N₂NbTi (space group P3̄m1) | AM05 | electronic density of states near the Fermi level (within about 0.2 eV) 0.371 states/eV per atom
bismuth arsenate (space group I4₁/amd) | HSE06 | calculated direct gap Eg^dir 4.93 eV
N₃Sc₂Y (space group I4/mmm) | LDA | atomic volume 12.0 A^3/atom
aluminum oxyfluoride (space group P2₁/c) | r²SCAN | calculated direct gap Eg^dir 6.03 eV
Sr2CoMnO5 (space group P4/mmm) | r²SCAN | ΔEf -2.33 eV per atom
Co5Pt (space group P-62m), double counting: fixed, kelvin: 600 | PBEsol+DMFT at 600 K with a fixed double counting, paramagnetic | DMFT gap in the paramagnetic phase 0.0 eV | correlation-induced mass enhancement calculated with DMFT 2.2 | Sommerfeld constant per formula unit calculated within DMFT 96.9 mJ/(mol K²) | DMFT long-time local moment along one axis in the paramagnetic state, maximum over sites 0.9 Bohr magnetons | largest DMFT instantaneous local moment m_inst along the spin quantisation axis 1.67 Bohr magnetons
CuTeSeBr (space group P212121) | HSE06 | calculated direct gap Eg^dir 1.72 eV | calculated Eg^SOC 1.49 eV
willemite-II Si3N4 (space group I-43d), neutral N vacancy, 28-atom cell | PBE0 | calculated largest energy gap near the Fermi level 2.603 eV | calculated occupied-unoccupied gap 0.000 eV | total magnetic moment per cell 1 Bohr magnetons | maximum local spin moment 0.096 Bohr magnetons [measured: undoped Si3N4 (amorphous): band gap = 5.0 eV (298 K)]
bismuth zinc titanate (space group P4mm) | HSE06+D3 | atomic volume 13.2 A^3/atom
bcc molybdenum, P = 2.5 GPa | r²SCAN | calculated band gap 0.00 eV [measured: Mo (Im-3m) at ambient pressure: band gap = 0 eV (a metal, no gap)]
AsEuRh (space group P6₃/mmc) | r²SCAN | calculated density 8.46 g/cc | decomposition energy (negative if stable) 36 meV per atom | energy of cohesion 4.52 eV per atom | N(EF) 1.06 per eV per atom
Ca₃HgTl (space group I4mm) | PBEsol | calculated density 5.91 g/cc | N(EF) 0.59 per eV per atom
ClI₂Ir (space group C2/m) | r2SCAN+rVV10 | atomic volume 29.9 A^3/atom
KInOF2 (space group P4/mmm) | HSE06 | calculated band gap 3.49 eV
Cu2InGaO4 (space group P-3m1) | PBE (remark: doubtful) | hole effective mass mh* harmonically averaged over directions 3.175 m_0
wurtzite zinc oxide (space group P6₃mc) | PW91 | hole effective mass mh* harmonically averaged over directions 0.464 m_0 [measured: hole mass = 0.59 m_e (wurtzite)]
orthorhombic germanium monosulfide (space group Pnma), isolated sheet, 2-layer stack | rev-vdW-DF2 | cleavage energy 0.52 J/m2
Ir2CuAl (space group P3m1) | PBEsol | min. optical phonon freq. at Γ (imag. as negative) 89.86 cm⁻¹
AlCl₃IK (space group Pnma) | r²SCAN | ΔEf -1.80 eV per atom
SiC (space group P-6m2), -1.5% biaxial strain in the (0001) plane | LDA | min. optical phonon freq. at Γ (imag. as negative) 70.75 cm⁻¹
RuAlN2 (space group P-4m2) | MACE-MPA-0 (machine-learned potential) (remark: doubtful: it relaxed to a cell whose proportions differ from the given one's by over 8%) | atomic volume 11.2 A^3/atom
PbMg2N2 (space group P-3m1) | r²SCAN (remark: doubtful: the gap is so narrow that the bands may be crossed or inverted) | calculated lowest direct band-gap energy E_dir 0.659 eV
GePt₂Si (space group P4/mmm) | PBEsol | min. optical phonon freq. at Γ (imag. as negative) -36.70 cm⁻¹
GdAlO3 perovskite (space group Pnma) | r²SCAN | net magnetic moment μ 0.00 μ_B/atom